Simulation summary

r²SCAN predicts that RhPd5Al6 (#65) has a volume per atom of 14.1 Å³/atom.
r²SCAN predicts that BaRhIn6 (#123) has a volume-specific absorption cross-section σ_abs/V of a small sphere in H₂O (400–700 nm) of 16 μm²/μm³ and a volume-specific absorption cross-section σ_abs/V of a small sphere in H₂O (700–1350 nm) of 6.0 μm²/μm³.
r²SCAN predicts that MgIn4 (P4/mmm) has a spectral width of the indefinite-permittivity range of 0.00 eV and an avg. Im ε_inter for λ from 800 to 2500 nm of 92.
r²SCAN gives Hf3TiZn8 (P3m1) a Hf 5d PDOS at EF (states/eV/Hf atom) of 0.71, a Ti 3d PDOS at EF (states/eV/Ti atom) of 0.66 and a Zn 3d PDOS at EF (states/eV/Zn atom) of 0.011.
HSE gives GaBP2 (#115) (at 4 gigapascals) a volume per atom of 15.1 Å³/atom.
r²SCAN shifted to the HSE06 gap predicts that Bi2CdGeO6 (Pbcn) has a refractive index in the long-wavelength limit of 2.13, a high-frequency relative permittivity of 4.53, a n at 589 nm of 2.20, a birefringence Δn at long wavelengths of 0.089, a 589 nm birefringence of 0.100 and an Abbe value of 21.
r²SCAN+rVV10 gives glassy SiO2-doped ZrO2 (21 mol% SiO2) (remark: a learned potential made the glass) a phonon heat capacity Cv(500 K) in the harmonic approximation of 0.593 J/(g K) and a phonon heat capacity Cv(600 K) in the harmonic approximation of 0.616 J/(g K).
r²SCAN+rVV10 predicts that CaLa2GaN (P4/mmm) has a Ca 3d PDOS at EF (states/eV/Ca atom) of 0.14, a La 5d PDOS at EF (states/eV/La atom) of 0.39, a La 4f PDOS at EF (states/eV/La atom) of 0.031, a Ga 4s PDOS at EF (states/eV/Ga atom) of 0.008, a Ga 4p PDOS at EF (states/eV/Ga atom) of 0.53 and a N 2p PDOS at EF (states/eV/N atom) of 0.016.
r²SCAN gives MgCu5Zn7 (#44) a density of states at the Fermi level of 0.21 per eV per atom.
r²SCAN0 gives LaTe3 (Cmcm) a Debye temperature (ΘD) of 185 K. Experiment gives LaTe3 (Cmcm) a Debye temperature of 180.4 K (single crystal, calorimetric, relaxation calorimetry).
r²SCAN gives ScHfN2 (#141) an incompressibility of 249 GPa.
r²SCAN gives Mn2TiSb (#225) a Mn magnetic moment of 3.43 Bohr magnetons and a Ti magnetic moment of -1.37 Bohr magnetons.